Ru2IrCuAl4 (P4/mmm) by DFT-PBEsol → average DOS within approximately ±0.4 eV of the Fermi level 0.329 states/eV per atom
Ir3Co (P-6m2), Al substituting for Co, 1 in 9 by vdW-DF2 → average DOS within approximately ±0.4 eV of the Fermi level 1.215 states/eV per atom, spin polarisation near the Fermi level -1.87 %, net μ_spin per cell 12.78 μ_B, largest local magnetic moment (spin contribution) 1.486 μ_B
Ti5Ta3C4 (Cm, No. 8) by MS1 → average DOS within approximately ±0.4 eV of the Fermi level 0.588 states/eV per atom
MgGa5 (R32) by DFT (LDA) (remark: doubtful) → average DOS within approximately ±0.4 eV of the Fermi level 0.345 states/eV per atom
Ag2In (Cmcm, No. 63) by hybrid DFT (HSE06) → average DOS within approximately ±0.4 eV of the Fermi level 0.256 states/eV per atom
V3Pd7 (C2/m, No. 12), without spin polarization by DFT (r2SCAN) → average DOS within approximately ±0.4 eV of the Fermi level 1.057 states/eV per atom, energy relative to the ferromagnetically initialized configuration 181.8 meV per V atom
L12 CrPt3 by hybrid DFT (HSE06) → average DOS within approximately ±0.4 eV of the Fermi level 0.827 states/eV per atom, spin polarisation near the Fermi level 48.54 %, largest local magnetic moment (spin contribution) 3.471 μ_B [lab value: ordered moment 2.88 μB (for Cr, polarized neutron diffraction)]
PtPd2Ni5Ge8 (Pm) by HSE12s → average DOS within approximately ±0.4 eV of the Fermi level 0.228 states/eV per atom
FePd2O6, nickel replacing palladium in a sheet, 1 out of 8 by PBEsol+SOC → average DOS within approximately ±0.4 eV of the Fermi level 0.396 states/eV per atom, net μ_spin per cell 7.997 μ_B, largest local magnetic moment (spin contribution) 1.748 μ_B, maximum absolute local orbital moment 0.098 μ_B
HfZr3STe7 (P3m1), +0.8% biaxial strain in the (0001) plane by rev-vdW-DF2 → average DOS within approximately ±0.4 eV of the Fermi level 0.341 states/eV per atom, strain energy 0.806 meV atom⁻¹, average in-plane stress (σxx + σyy)/2 (tensile > 0) 0.629 GPa
Pd4Pt4Si (Cm, No. 8) by vdW-DF-C09 → average DOS within approximately ±0.4 eV of the Fermi level 0.970 states/eV per atom
In3TeSeS2 (P1, No. 1) by DFT-PBEsol → average DOS within approximately ±0.4 eV of the Fermi level 0.222 states/eV per atom, E − E(P-1 order, 80% unlike pairs) 1.542 meV atom⁻¹
Mn2Fe2PdNi5 (Pmmm) by WC → average DOS within approximately ±0.4 eV of the Fermi level 1.153 states/eV per atom, spin polarisation near the Fermi level 8.76 %, largest local magnetic moment (spin contribution) 2.864 μ_B
pyrochlore Lu2V2O7 (Fd-3m, No. 227), under 9 GPa pressure by r2SCAN-L → average DOS within approximately ±0.4 eV of the Fermi level 0.287 states/eV per atom, spin polarisation near the Fermi level 99.07 %, largest local magnetic moment (spin contribution) 0.978 μ_B [lab value: Lu2V2O7 (Fd-3m) at ambient pressure: ordered moment 0.97 μB (powder, for V, 5 K, SQUID saturation moment per V)]
Zr5Ge3 (P63/mcm, No. 193), under 6 GPa pressure by DFT (r2SCAN) → average DOS within approximately ±0.4 eV of the Fermi level 0.467 states/eV per atom
La3Y3Li3Mg2Al (Imm2, No. 44) by HSEsol → average DOS within approximately ±0.4 eV of the Fermi level 0.915 states/eV per atom
Hf6SnBi2 (P-6, No. 174) by hybrid DFT (HSE06) → average DOS within approximately ±0.4 eV of the Fermi level 0.429 states/eV per atom
Zr5C4N (Immm), neutral N-on-C antisite (site 1 of 2), 30-atom cell by hybrid DFT (HSE06) → average DOS within approximately ±0.4 eV of the Fermi level 0.138 states/eV per atom
TiAl3-type Pd3In, nickel replacing palladium (site 1 of 2), 1 out of 24 by DFT-PBEsol → average DOS within approximately ±0.4 eV of the Fermi level 0.642 states/eV per atom
CrZrCN (R3m, No. 160), neutral nitrogen vacancy, supercell of 28 atoms by DFT-PBEsol (remark: not the ground state) → average DOS within approximately ±0.4 eV of the Fermi level 0.579 states/eV per atom, spin polarisation near the Fermi level 42.75 %, net μ_spin per cell 12.97 μ_B, largest local magnetic moment (spin contribution) 1.848 μ_B
TiMo2AlC2 MAX phase by r2SCAN+SOC → average DOS within approximately ±0.4 eV of the Fermi level 0.429 states/eV per atom
Ti6O (C2/m) by vdW-DF2 → average DOS within approximately ±0.4 eV of the Fermi level 0.973 states/eV per atom
Ba3In2Sn3 (Cmcm) by r2SCAN+SOC → average DOS within approximately ±0.4 eV of the Fermi level 0.349 states/eV per atom
YAuBi2 (P4/mmm, No. 123), indium replacing bismuth, 1 out of 16 by BEEF-vdW → average DOS within approximately ±0.4 eV of the Fermi level 0.468 states/eV per atom